DFT results

Task: estimate the r2SCAN meta-GGA result for Na8PbO6 [R-3].
Answer: mean Bader atomic volume of sodium 8.6 Å³, mean Bader atomic volume of lead 15.2 Å³ and mean Bader atomic volume of oxygen 18.9 Å³

Task: estimate the DD-r2SCANH with spin-orbit coupling result for BaGa2SiS6 [P1].
Answer: calculated energy gap 4.4 eV
When BaGa2SiS6 (alloy, R3) is measured, the band gap is 3.75 eV.

Q: What does r2SCAN meta-GGA give for lakargiite (calcium zirconium trioxide)?
A: The average linear CTE at 1000 K is 10.0 10⁻⁶/K and the average linear CTE at 1300 K is 10.1 10⁻⁶/K.

Task: estimate the r2SCAN+rVV10 result for PHSF2 [P21/c].
Answer: shear modulus 6.3 GPa, Young's modulus E 15.7 GPa, Poisson ratio 0.24, crystal density 2.15 g/cm³, bulk modulus B 9.9 GPa and universal anisotropy 1.4

Q: What does r2SCAN meta-GGA give for MgIrZn2 [I4/mmm]?
A: The average volume per atom is 14 Å³/atom.

Task: estimate the r2SCAN+rVV10 result for C12H8FeN4S2 [C2/c].
Answer: bandgap pressure coefficient α_P -72.8 meV/GPa, calculated dE_g/d ln V 0.92 eV, calculated derivative of the smallest direct gap with respect to ln V 0.46 eV and bulk modulus B 12.6 GPa

Q: What does HSE06 hybrid DFT give for Ni [Pm-3n] (remark: doubtful)?
A: The average volume per atom is 12 Å³/atom.
Experiment gives Ni (Fm-3m) a volume of 10.94 Å³/atom (diffraction).

Task: estimate the r2SCAN meta-GGA result for Ca2Cu4GeSi [P-3m1].
Answer: average QTAIM charge of Ca 1.41 e, average QTAIM charge of Cu -0.44 e, average QTAIM charge of Ge -0.60 e and average QTAIM charge of Si -0.47 e

Task: estimate the r2SCAN+rVV10 result for La2MgN [R3m].
Answer: plasma energy 2.64 eV, root-mean-square Fermi velocity 4.41 ×10⁵ m/s, resistivity–mean free path product (ρλ) 34.8 ×10⁻¹⁶ Ω m², min. plasma freq. 1.64 eV, maximum plasma frequency 3.01 eV and resistivity scaling figure of merit ρλ for the best axis 28.0 ×10⁻¹⁶ Ω m²

Q: What does r2SCAN meta-GGA give for ScTiCu4ZnGa [P4/mmm]?
A: The mean ε2 over 800–2500 nm (interband only, no Drude term) is 29.

Q: What does HSE06+D3 give for Tl2Te (thallous telluride) [P-3m1]?
A: The calculated smallest direct band-gap energy E_g,dir is 0.96 eV and the crystal density is 8.94 g/cm³.

Task: estimate the r2SCAN+rVV10 result for C8H4BrN2OTl [P21/c].
Answer: energy above the ground-state hull 451 meV per atom, crystal binding energy relative to isolated atoms 5.07 eV per atom, crystal density 3.26 g/cm³ and spin-orbit-corrected formation energy per atom 0.079 eV per atom

Q: What does r2SCAN+rVV10 give for amorphous Al54Ca30Si16 oxynitride with 38% N (remark: a learned potential made the glass)?
A: The average Born effective charge of Al is 2.51 e, the average Born effective charge of Ca is 2.37 e, the average Born effective charge of N is -2.29 e, the average Born effective charge of O is -2.00 e and the average Born effective charge of Si is 2.95 e.

Q: What does r2SCAN+rVV10 shifted to the HSE06 gap give for Ag2HgSiTeS3 [Cm]?
A: The RI (long-wavelength limit) is 2.72, the high-frequency dielectric constant is 7.42, the 589 nm refractive index is 3.03, the optical birefringence (λ → ∞) is 0.171, the optical anisotropy Δn (589 nm) is 0.395 and the absorption threshold for vertical transitions at α = 1 μm⁻¹ is 1.62 eV.

Q: What does r2SCAN meta-GGA give for Mg2PbSiSb4 [I-4] (+1.6% biaxial strain in the (001) plane)?
A: The average volume per atom is 34 Å³/atom.

Task: estimate the vdW-DF2 result for Mg6MnO8 [Fm-3m] (remark: doubtful).
Answer: m_h* (harmonic average over directions) 6.205 m₀

Task: estimate the r2SCAN meta-GGA result for Ti2Ta2O9 [Cmmm].
Answer: E_form -3.2 eV per atom

Task: estimate the r2SCAN meta-GGA result for YPdAg [I4mm].
Answer: CIELAB lightness 65, CIE 1976 a* coordinate 11, CIELAB b* -1 and C*_ab 11

Q: What does r2SCAN+rVV10 with HSE06 band edges give for the N_P defect in Sr3P4 [Fdd2] (site 16b at 0.09 0.17 0.99)?
A: The ZPL position for electron capture by a center of charge +1 is 1.03 eV, the relaxation energy for electron capture in charge state +1 is 0.38 eV, the mean energy of the phonons coupled to electron capture by a center of charge +1 is 37 meV, the lower limit on the Huang–Rhys factor for electron capture by a center of charge +1 is 10.1, the classical barrier for electron capture by multiphonon emission at a center of charge +1 is 0.28 eV and the PL peak position for radiative electron capture by the +1 charge state is 0.65 eV.

Task: estimate the r2SCAN meta-GGA result for BaPdZn11 [C2/m].
Answer: magnitude of the Pd quadrupole coupling constant 16.8 MHz and Pd NQR frequency ν_NQR (highest line) 4.87 MHz

Q: What does r2SCAN meta-GGA give for BaCrSe2F [P21/m] (at 600 K)?
A: The cubic anharmonicity of the forces at classical thermal amplitudes as a percentage of the harmonic term is 27, the 100 × τ_4ph⁻¹/τ_total⁻¹ for heat-carrying modes is 17 and the coherence contribution to lattice thermal conductivity in percent is 13.

Q: What does r2SCAN+U+rVV10 give for CsKCoBr4 [P21/m]?
A: The E_form is -1.5 eV per atom.

Task: estimate the HSE06 + SOC result for a ZnSe0.5Te0.5/Zn0.9375Mg0.0625S0.3125Se0.6875 heterostructure, pseudomorphic on GaAs(001).
Answer: CBO (second layer relative to the first layer) -0.311 eV, VBO (first layer relative to the second layer) 0.916 eV, calculated band gap E_g of the first layer 1.92 eV and calculated band gap E_g of the second layer 2.52 eV

Task: estimate the r2SCAN+rVV10 result for ZnGeAs2(100) on ZnSnP2(100), coincidence cell 2.
Answer: work of separation W_sep 2.28 J/m² and shortest interfacial contact distance 2.35 angstrom

Task: estimate the HSE06 + SOC result for holes in Sr4Sn4O11 [Pm].
Answer: Seebeck coefficient (1e+18 cm⁻³ doping, 300 K) 526 μV K⁻¹, Seebeck coefficient (1e+19 cm⁻³ doping, 300 K) 331 μV K⁻¹, Seebeck coefficient (1e+20 cm⁻³ doping, 300 K) 154 μV K⁻¹ and Seebeck coefficient (1e+21 cm⁻³ doping, 300 K) 31 μV K⁻¹

Task: estimate the r2SCAN+rVV10 and r2SCAN result for Na2Ga2GeSe6 [Fdd2].
Answer: second-order elastic constant C44 2.9 GPa, second-order elastic constant C55 14.8 GPa and second-order elastic constant C66 10.8 GPa

Task: estimate the r2SCAN+U result for CuTi(PO4)2 [P21/m].
Answer: average volume per atom 12 Å³/atom

Task: estimate the r2SCAN meta-GGA result for Cu2Ag2Au3 [Cmmm].
Answer: CIELAB lightness 86, CIE 1976 a* coordinate 1, CIELAB b* 11 and C*_ab 11

Q: What does r2SCAN+rVV10 with HSE06 band edges give for HfSi(001)/TeO2(110) (remark: this method failed a lab check: a barrier's change between two metals on one substrate)?
A: The Schottky barrier height for electrons is 2.19 eV and the Schottky barrier height for holes is 1.94 eV.

Task: estimate the DFT (PBEsol) result for BaZnSi3 [I-4m2].
Answer: average volume per atom 20 Å³/atom

Q: What does r2SCAN+rVV10 give for Os(0001) on C(111) (diamond structure) (remark: this method failed its lab check)?
A: The ideal work of separation is 2.58 J/m², the min(W_sep, 2γ_metal) is 2.58 J/m² and the contact angle is 107 °.

Task: estimate the r2SCAN+rVV10 result for Pd2Te3 [P-3m1].
Answer: Pd-projected mean phonon frequency 124 cm⁻¹ and Te-projected mean phonon frequency 103 cm⁻¹